Calculated properties

SrCl2 [Pnnm], on the lattice of CaCl2 by PBEsol => calculated band gap 5.45 eV; vs measured: unstrained SrCl2 (Fm-3m): band gap = 7.5 eV (Cl K and L2)
Al1 Cu1 O8 S2 [C2/m, No. 12], n-type carriers by r2SCAN with spin–orbit coupling => thermoelectric power (TEP) at 300 K with doping of 1e+18 per cubic centimetre -438 μV/K, thermoelectric power (TEP) at 300 K with doping of 1e+19 per cubic centimetre -245 μV/K, thermoelectric power (TEP) at 300 K with doping of 1e+20 per cubic centimetre -87 μV/K, thermoelectric power (TEP) at 300 K with doping of 1e+21 per cubic centimetre -19 μV/K
C1 N2 Pm2 S2 [C2/m, No. 12] by r2SCAN => minimum carbon–nitrogen bond distance d_min 1.23 Å, minimum promethium–nitrogen bond distance d_min 2.59 Å, minimum promethium–sulfur bond distance d_min 2.81 Å
F4 Mn3 O2 [P-1, No. 2] by r2SCAN with spin–orbit coupling => MAE/V 0.27 MJ/m³, MAE 0.059 meV per magnetic atom, μ₀H_K 0.47 T, dimensionless magnetic hardness (κ) 0.40, theoretical limit of the magnetic energy product (BH)_max 366 kJ/m³, spin magnetization 1.45 T
TaFe6Ga [P4/mmm] by WC (remark: doubtful: it includes the strain energy of another functional's geometry) => enthalpy of formation -0.09 eV atom⁻¹
F5 Li1 Tl4 [I4/m, No. 87] by PBEsol => calculated E_g^dir 2.253 eV
YAg2ScO4 [P-3m1] by r2SCAN => incompressibility 123 GPa
MgCo4Ga3 [P4/mmm] by TM (remark: doubtful: it includes the strain energy of another functional's geometry) => enthalpy of formation -0.29 eV atom⁻¹